Q: What does r2SCAN+rVV10 give for glassy silicon aluminum oxynitride (Si0.92Al0.08O0.372N1.059) (remark: a learned potential made the glass)?
A: The material density is 2.956 g/cm^3, the E is 215.017 GPa, the average cation CN is 4.024, the mean nearest-neighbour bond distance is 1.728 Å and the ΔE_form is -1.506 eV/atom.

Q: What does r2SCAN with HSE06 band edges give for N on O's site in YAG (Y3Al5O12) (Ia-3d)?
A: The ZPL energy for electron capture by the 0 charge state is 3.40 eV, the relaxation energy for electron capture in charge state 0 is 1.26 eV, the average phonon energy ⟨ħω⟩ for electron trapping at a defect of charge 0 is 67 meV, the lower bound to the Huang-Rhys S factor for electron capture at a centre in charge state 0 is 18.7, the classical barrier for nonradiative electron capture in the 0 charge state is 0.91 eV and the free-to-bound emission peak (radiative electron capture, initial q = 0) is 2.15 eV.

Q: What does r2SCAN+rVV10 give for KAuZrSe3 (P21/m, No. 11)?
A: The energy above the hull (EAH) is 7 meV atom⁻¹, the cohesive energy is 4.35 eV/atom, the D_calc is 6.23 g/cm^3 and the energy of formation including the spin-orbit interaction is -1.207 eV/atom.

Q: What does PBEsol give for Zn3HgSe4 (Pmm2, No. 25)?
A: The ΔEf is -0.54 eV/atom.

Q: What does r2SCAN give for TaVWMo (F-43m, No. 216)?
A: The atomic volume is 15.6 Å^3/atom.

Q: What does PBE0 give for the vacancy-S pair (VO–SO) in α-quartz silicon dioxide (P3221, No. 154) (remark: S_O–v_O(+2) has rearranged away from the named sites; S_O–v_O(+2) may not be converged)?
A: The transition level ε(+2/0) measured from the VBM is 3.07 eV.

Q: What does r2SCAN with HSE06 band edges give for Bi vacancy in Mg3BiN (Pm-3m)?
A: The unpaired-electron count n_unp at a net charge of +3 is 0.00, the unpaired-electron count n_unp at a net charge of +2 is 1 and the unpaired-electron count n_unp at a net charge of +1 is 0.00.

Q: What does r2SCAN give for CrNi3Pt12 (P4/mmm, No. 123)?
A: The Cr 3d projected DOS at the Fermi level (states/eV per Cr atom) is 1.30, the Ni 3d projected DOS at the Fermi level (states/eV per Ni atom) is 1.81 and the Pt 5d projected DOS at the Fermi level (states/eV per Pt atom) is 1.07.

Q: What does r2SCAN give for TiPd4Au (Cmme, No. 67)?
A: The bare conduction-electron plasma energy Ep is 2.95 eV, the minimum Drude plasma frequency over polarization directions is 2.11 eV, the solar absorptivity of the opaque material is 36 %, the visible light transmission (VLT) through a 10 nm film is 11 %, the hyperbolic spectral bandwidth Δ(ħω) is 0.00 eV and the mean imaginary part of the interband dielectric function from 800 to 2500 nm is 49.

Task: estimate the PBEsol result for CuSiBiS (R3m, No. 160).
Answer: lowest q = 0 optical phonon frequency ν_opt (minus sign if imaginary) 43.94 cm⁻¹

Task: estimate the DD-RSH-CAM result for a Mg self-interstitial (Mg_i) in CsMgH3 (R-3m, No. 166) (remark: further charges may be stable).
Answer: transition level ε(+2/+1) measured from the VBM 3.43 eV, transition level ε(+2/+1) measured down from the CBM 1.58 eV, transition level ε(+1/0) measured from the VBM 3.54 eV and donor ionization energy (+1/0) 1.47 eV

Task: estimate the PET-OMAD-S (machine-learned potential) result for a neutral C-site vacancy (VC) (site 1 of 2) in W4Mo2C3 (Cm, No. 8) (27-atom simulation cell, with respect to the elemental phases).
Answer: formation energy 1.09 eV

Task: estimate the r2SCAN result for CrNi3Pd12 (P4/mmm).
Answer: magnetic polarization J 0.14 T and spin polarization P at the Fermi energy -66 %

Task: estimate the PBEsol result for Fe2IrZn (P4/mmm, No. 123).
Answer: lowest q = 0 optical phonon frequency ν_opt (minus sign if imaginary) 129.7 cm⁻¹

Task: estimate the r2SCAN+rVV10 result for the (100) surface of Mg2Sn3Se6S2 (P213, No. 198).
Answer: surface energy γ 0.32 J/m^2

Task: estimate the r2SCAN result for YZr (Cmcm, No. 63).
Answer: atomic volume 27.9 Å^3/atom

Task: estimate the r2SCAN result for PbHg2CdF8 (I-4m2, No. 119).
Answer: energy above the hull (EAH) 7 meV atom⁻¹, cohesive energy 3.05 eV/atom, D_calc 8.28 g/cm^3 and energy of formation including the spin-orbit interaction -2.023 eV/atom

Q: What does r2SCAN+rVV10 give for P4/mmm TiAl(101) on P21/m PbTi3O7(001)?
A: The minimum distance across the interface d_min is 1.84 Å and the dipole-induced potential shift at the interface is 1.08 eV.

Q: What does HSE06 give for Ag2HgI4 (P-42m)?
A: The calculated bandgap energy is 2.03 eV.
Experiment gives Ag2HgI4 (I-4) a band gap of 2.45 eV (nanostructure, diffuse reflectance).

Task: estimate the r2SCAN+rVV10 result for C14H14N2S3 (P-1, No. 2).
Answer: electron effective mass m* 1.80 m_0

Q: What does HSE06 give for NaPb2IO6 (P21/c, No. 14)?
A: The calculated bandgap energy is 4.37 eV.

Task: estimate the PET-MAD-S 1.6+D3(BJ) (machine-learned potential) result for Cd3HgSTe3 (P3m1, No. 156).
Answer: modulus of rigidity (Hill average) 9.97 GPa, Hill-averaged Young's modulus 27.81 GPa, elastic stiffness c11 59.18 GPa, elastic stiffness c12 37.92 GPa, elastic stiffness c13 32.44 GPa and elastic stiffness c33 74.01 GPa

Task: estimate the r2SCAN+rVV10 result for Y6CoCl10 (P-1).
Answer: electric field gradient Vzz at Co 10.8 ×10²¹ V/m², ηQ(Co) 0.05, abs(CQ) for Co 110 MHz and highest nuclear quadrupole resonance frequency of cobalt 23.5 MHz

Task: estimate the HSE06+D3 result for germyl chloride (Cmc21, No. 36) (pressurized to 4.5 GPa).
Answer: lowest q = 0 optical phonon frequency ν_opt (minus sign if imaginary) 67.84 cm⁻¹